First-principles data

[PBEsol+DMFT] ordered Ta0.5Nb0.5 (P4/mmm, #123): γ = 3.488 mJ/(mol K²); vs observed: Ta0.5Nb0.5 (alloy, Im-3m): Sommerfeld coefficient = 6.53 mJ/(mol K²)
[DFT-r2SCAN] Zr2ZnAs (Amm2, #38): ΔE_hull = 56 meV atom⁻¹, cohesive energy of the solid = 4.77 eV/atom, electronic density of states at the Fermi level N(EF) = 0.55 per eV per atom, Sommerfeld constant without mass enhancement = 5.16 mJ/(mol K²), D_calc = 7.20 g cm⁻³
[PBEsol+DMFT] Ti2Ta2N3 (I4/mmm): γ = 9.338 mJ/(mol K²)
[DFT-r2SCAN] La4Ni2Ga5 (P2/m, #10): ΔE_hull = 163 meV atom⁻¹, cohesive energy of the solid = 4.09 eV/atom, electronic density of states at the Fermi level N(EF) = 0.85 per eV per atom, Sommerfeld constant without mass enhancement = 22.0 mJ/(mol K²), D_calc = 6.57 g cm⁻³
[PBEsol+DMFT] TiPtGe (P42/mmc, #131): γ = 3.066 mJ/(mol K²)
[Eliashberg theory (on r2SCAN's linear response, with PBEsol's spin-orbit correction)] rock-salt TaC: Sommerfeld coefficient γ (r2SCAN, SOC-corrected where applicable) = 2.80 mJ/(mol K²), anisotropic Migdal–Eliashberg critical temperature Tc (r²SCAN, SOC-corrected where applicable) = 12.1 K, electron-phonon mass enhancement parameter λ = 0.98, superconducting critical temperature Tc (isotropic Migdal–Eliashberg, r2SCAN, with any spin–orbit coupling correction) = 11.9 K, r2SCAN Fermi-surface spread of the superconducting gap Δk, including any spin-orbit correction = 25 %, intrinsic London penetration depth from r²SCAN, with any correction for spin-orbit coupling = 33 nm; vs observed: Sommerfeld coefficient = 3.2 mJ/(mol K²) (nearly stoichiometric, composition closest to 1:1), electron–phonon coupling constant = 0.62
[DFT-r2SCAN] CaAgGa2Al (I-4m2, #119): ΔE_hull = 0.0 meV atom⁻¹, cohesive energy of the solid = 3.24 eV/atom, electronic density of states at the Fermi level N(EF) = 0.35 per eV per atom, Sommerfeld constant without mass enhancement = 4.15 mJ/(mol K²), D_calc = 5.25 g cm⁻³
[PET-OMAD-S (machine-learned potential)] AlPO4 (I-4, #82): entropy at 298.15 K = 98.34 J/(mol K); vs observed: AlPO4 (P3121): standard entropy = 90.78 J/(mol K) (298.15 K, evaluated compilation)
[DFT-r2SCAN] Y2RuSi (P21/m, #11): ΔE_hull = 72 meV atom⁻¹, cohesive energy of the solid = 5.44 eV/atom, electronic density of states at the Fermi level N(EF) = 0.58 per eV per atom, Sommerfeld constant without mass enhancement = 5.48 mJ/(mol K²), D_calc = 5.80 g cm⁻³
[r2SCAN+U] La3VO6 (Cmc21): molar heat capacity at constant volume at 50 K = 41 J/(mol K), molar heat capacity at constant volume at 100 K = 103 J/(mol K), molar heat capacity at constant volume at 200 K = 177 J/(mol K), molar heat capacity at constant volume at 298 K = 209 J/(mol K), molar heat capacity at constant volume at 600 K = 238 J/(mol K), molar heat capacity at constant volume at 1000 K = 245 J/(mol K)
[DFT-r2SCAN] BaTeF6 (Fdd2, #43): vibrational entropy S_vib at T = 50 K = 35.2 J/(mol K), vibrational entropy S_vib at T = 100 K = 88.8 J/(mol K), vibrational entropy S_vib at T = 200 K = 177.6 J/(mol K), vibrational entropy S_vib at T = 298 K = 242.4 J/(mol K), vibrational entropy S_vib at T = 600 K = 371.2 J/(mol K), vibrational entropy S_vib at T = 1000 K = 470.4 J/(mol K)
[PET-OMAD-S (machine-learned potential)] TaTe4 (P4/mcc, #124): lowest optical-branch frequency at the BZ center (negative for an imaginary mode) = 65.79 cm-1, αV/3 (300 K) = 18.26 10⁻⁶/K, CTE perpendicular to c at 300 K = 26.70 10⁻⁶/K, αc at 300 K = 1.385 10⁻⁶/K, heat-capacity-weighted average of the mode Grüneisen parameters at 300 K = 1.337, Cp (300 K) = 124.10 J/(mol K)
[DFT-r2SCAN] Ti2MnFe3 (P63/mmc, #194): cohesive energy of the solid = 4.61 eV/atom, electronic density of states at the Fermi level N(EF) = 0.47 per eV per atom, Sommerfeld constant without mass enhancement = 6.60 mJ/(mol K²), D_calc = 6.51 g cm⁻³
[PBEsol+DMFT] Ti5Ir6Cu (Immm): γ = 19.74 mJ/(mol K²)
[DFT-r2SCAN] Mn3FeAsP3 (Pm, #6): ΔE_hull = 64 meV atom⁻¹, cohesive energy of the solid = 3.86 eV/atom, electronic density of states at the Fermi level N(EF) = 0.44 per eV per atom, Sommerfeld constant without mass enhancement = 8.32 mJ/(mol K²), D_calc = 6.26 g cm⁻³
[r2SCAN+rVV10] amorphous Al2O3 (remark: a learned potential made the glass): vibrational entropy S_vib at 300 K = 1.56 k_B per atom, ZPVE = 91.5 meV atom⁻¹
[DFT-r2SCAN] Cu2AuZn3 (Cmmm, #65): ΔE_hull = 12 meV atom⁻¹, cohesive energy of the solid = 2.74 eV/atom, electronic density of states at the Fermi level N(EF) = 0.25 per eV per atom, Sommerfeld constant without mass enhancement = 3.60 mJ/(mol K²), D_calc = 10.6 g cm⁻³, E_form (SOC) = -0.146 eV/atom
[r2SCAN+rVV10] BaCuScTe2Se (Cmcm, #63): vibrational entropy S_vib at T = 50 K = 37.8 J/(mol K), vibrational entropy S_vib at T = 100 K = 102.6 J/(mol K), vibrational entropy S_vib at T = 200 K = 192.0 J/(mol K), vibrational entropy S_vib at T = 298 K = 249.0 J/(mol K), vibrational entropy S_vib at T = 600 K = 352.2 J/(mol K), vibrational entropy S_vib at T = 1000 K = 427.8 J/(mol K)
[PBEsol+DMFT] W2RuPt (Cmmm, #65): γ = 5.200 mJ/(mol K²)
[r2SCAN, harmonic] ordered IrGa0.5Al0.5 (Fm-3m, #225): ω_upper/ω_lower of the lowest phonon gap (r2SCAN, 1 if none) = 1.08, ZPVE (r²SCAN) = 34.8 meV atom⁻¹, r2SCAN vibrational entropy at 298 K = 62.6 J/(mol K)
[DFT-r2SCAN] Ba2Au4AlGe3 (P-4m2, #115): ΔE_hull = 44 meV atom⁻¹, cohesive energy of the solid = 3.86 eV/atom, electronic density of states at the Fermi level N(EF) = 0.41 per eV per atom, Sommerfeld constant without mass enhancement = 9.6 mJ/(mol K²), D_calc = 9.59 g cm⁻³, E_form (SOC) = -0.579 eV/atom
[DFT-r2SCAN] Fe2C (Pnnm, #58): molar heat capacity at constant volume at 50 K = 7.2 J/(mol K), molar heat capacity at constant volume at 100 K = 26.1 J/(mol K), molar heat capacity at constant volume at 200 K = 47.7 J/(mol K), molar heat capacity at constant volume at 298 K = 58.5 J/(mol K), molar heat capacity at constant volume at 600 K = 69.9 J/(mol K), molar heat capacity at constant volume at 1000 K = 72.9 J/(mol K)
[DFT-r2SCAN] Ga(IO3)3 (P63, #173): molar heat capacity at constant volume at 50 K = 55 J/(mol K), molar heat capacity at constant volume at 100 K = 121 J/(mol K), molar heat capacity at constant volume at 200 K = 203 J/(mol K), molar heat capacity at constant volume at 298 K = 247 J/(mol K), molar heat capacity at constant volume at 600 K = 298 J/(mol K), molar heat capacity at constant volume at 1000 K = 315 J/(mol K)
[PBEsol+DMFT] TiAs (P-6m2, #187), (0001)-plane biaxial strain: -1%: γ = 11.060 mJ/(mol K²)